Crystal & Space group & System & Functional & Remark & Result & expt. \\
\hline
Ir$_2$RuMn & P4/mmm & - & r2SCAN + spin-orbit coupling & - & MAE per unit volume -7.13 MJ/m³; magnetic anisotropy energy (MAE) -2.4 meV per magnetic atom & - \\
Ba3Sr3P3ICl2 & Cm & - & DFT-LDA & doubtful & electron effective mass 0.47 mₑ & - \\
AlVMn$_2$ & P4/mmm & - & r²SCAN & - & 3d-projected local density of states at the Fermi level per eV per manganese atom 0.16; 3d-projected local density of states at the Fermi level per eV per vanadium atom 0.27; 3p-projected local density of states at the Fermi level per eV per aluminum atom 0.15 & - \\
Cu$_3$CaGe$_4$O$_{12}$ & Im$\bar{3}$ & - & r²SCAN & - & T$_C$ 11 K; mean-field ordering temperature 14 K; paramagnetic Curie temperature θ$_p$ 14 K; magnon bandwidth 11 meV; magnon stiffness 27 meV Å²; micromagnetic exchange constant 0.17 pJ/m & Curie temperature = 11.9 K (give or take 0.6, by Kouvel–Fisher analysis of magnetisation, on a polycrystal), Curie-Weiss temperature = 14.2 K (by a Curie–Weiss fit, on a polycrystal) \\
Cs2NpF6 & P-3m1 & - & r²SCAN & - & 11 component of the elastic stiffness tensor in Voigt notation 37.9 GPa; 12 component of the elastic stiffness tensor in Voigt notation 17.4 GPa; 13 component of the elastic stiffness tensor in Voigt notation 17.1 GPa; 33 component of the elastic stiffness tensor in Voigt notation 31.4 GPa; 44 component of the elastic stiffness tensor in Voigt notation 14.7 GPa; 14 component of the elastic stiffness tensor in Voigt notation -1.4 GPa & - \\
Nb4WMo5 & P4/mmm & - & r²SCAN & - & 4d orbital population per Nb atom (occupied states) 4.1; DOS-weighted average of E − E$_F$ over occupied Nb 4d states -2.18 eV; 5d orbital population per W atom (occupied states) 4.8; DOS-weighted average of E − E$_F$ over occupied W 5d states -2.74 eV; 4d orbital population per Mo atom (occupied states) 5.2; DOS-weighted average of E − E$_F$ over occupied Mo 4d states -2.19 eV & - \\
InCuAg$_2$ & P3m1 & - & WC & - & enthalpy of formation 0.13 eV/atom & - \\
ZnPb$_2$O$_2$Cl$_2$ & C2/m & on the lattice of Sn2ZnO2Cl2 & DFT-LDA & - & electron effective mass 0.41 mₑ & - \\
rutile GeO2 & P42/mnm & Al on Ge's site next to Sb on Ge's site & PBE0 & - & binding energy E$_b$ (Al$_{Ge}^{1-}$ + Sb$_{Ge}^{1+}$ ⇌ (Al$_{Ge}$–Sb$_{Ge}$)$^{0}$, positive means attraction) 0.47 eV & - \\
LaHAt2 & P63/mmc & - & r2SCAN+D3(BJ) & doubtful & electron effective mass 1.01 mₑ & - \\
Ba2PdAuP2 & P-6m2 & - & HSE & - & min. optical phonon freq. at Γ (imag. as negative) 59.50 cm-1 & - \\
low quartz (SiO$_2$) & - & hafnium replacing silicon paired with the silicon vacancy & r²SCAN & the host may rearrange around Hf_Si–v_Si(-1); Hf_Si–v_Si can rearrange into a lower defect & acceptor level (1-/0) above E$_v$ 1.54 eV & - \\
W$_{0.5}$Mo$_{0.5}$C & P$\bar{6}$m2 & random alloy & r²SCAN & - & mixing enthalpy ΔH$_{mix}$ 1.0 meV per atom; regular solution parameter Ω 0.008 eV per shared site; ρ 12.15 g/cm^3; deviation from Vegard's law, (V − V$_{Vegard}$)/V$_{Vegard}$ 0.0 % & - \\
Ir$_2$NbZrCa & I$\bar{4}$m2 & - & r²SCAN & - & ε″ (interband, 3 eV) 12; ε″ (interband, 5 eV) 14 & - \\
Ta7Ir6 & R-3m & - & r²SCAN & - & density of states at the Fermi level 0.84 per eV per atom & - \\
Ni$_4$GdSi & Cmmm & - & r²SCAN & - & density of states at the Fermi level 0.60 per eV per atom & - \\
SrZr(PO4)2 & P-1 & La on Sr's site, in the growth that favours it most & r2SCAN with HSE06 band edges & further charges may be stable & defect formation enthalpy with the Fermi energy at midgap -0.30 eV & - \\
CuBr(110) on a CaF$_2$(110) substrate & - & - & r2SCAN+rVV10 with HSE06 band edges & - & VBO (CuBr − CaF$_2$) 4.60 eV; CBO (CuBr − CaF$_2$) -2.71 eV & - \\
Ti$_7$SiN$_8$ & Fm$\bar{3}$m & - & r²SCAN & - & vibrational contribution to the free energy at 50 K 74 meV per atom; vibrational contribution to the free energy at 100 K 74 meV per atom; vibrational contribution to the free energy at 200 K 68 meV per atom; vibrational contribution to the free energy at 298 K 56 meV per atom; vibrational contribution to the free energy at 600 K -16 meV per atom; vibrational contribution to the free energy at 1000 K -166 meV per atom & - \\
HfH$_2$P$_2$O$_6$ & P$\bar{3}$m1 & - & r2SCAN+rVV10 & - & in-plane electron effective mass m*$_{ab}$ 0.67 mₑ; electron effective mass along c 2.6 mₑ & - \\
Rh$_5$ZrAs & P4/mmm & - & r²SCAN & - & electric field gradient (EFG) V$_{zz}$ at zirconium nuclei -2.32 ×10²¹ V/m²; asymmetry parameter of the electric field gradient at Zr 0.00; Zr quadrupolar coupling constant C$_Q$ (absolute value) 9.87 MHz; highest Zr NQR frequency 2.96 MHz; electric field gradient (EFG) V$_{zz}$ at arsenic nuclei 4.83 ×10²¹ V/m²; asymmetry parameter of the electric field gradient at As 0.00 & - \\
monolayer GaSe/Mo(110) & - & - & r2SCAN+rVV10 & - & rigid work of separation 1.333 J/m²; interface distance d 2.401 Å; contact work function 4.651 eV; ΔE$_{vac}$ on adding the sheet -0.319 eV & - \\
Sn2VF6 & P-3m1 & - & r2SCAN+U & - & electric field gradient (EFG) V$_{zz}$ at tin nuclei -19.4 ×10²¹ V/m²; asymmetry parameter of the electric field gradient at Sn 0.00; electric field gradient (EFG) V$_{zz}$ at vanadium nuclei 0.66 ×10²¹ V/m²; asymmetry parameter of the electric field gradient at V 0.00; V quadrupolar coupling constant C$_Q$ (absolute value) 0.834 MHz; highest V NQR frequency 0.179 MHz & - \\
MnBiS2Br & C2/m & - & DFT-LDA & not the ground state & largest atomic spin magnetic moment 4.266 μB & - \\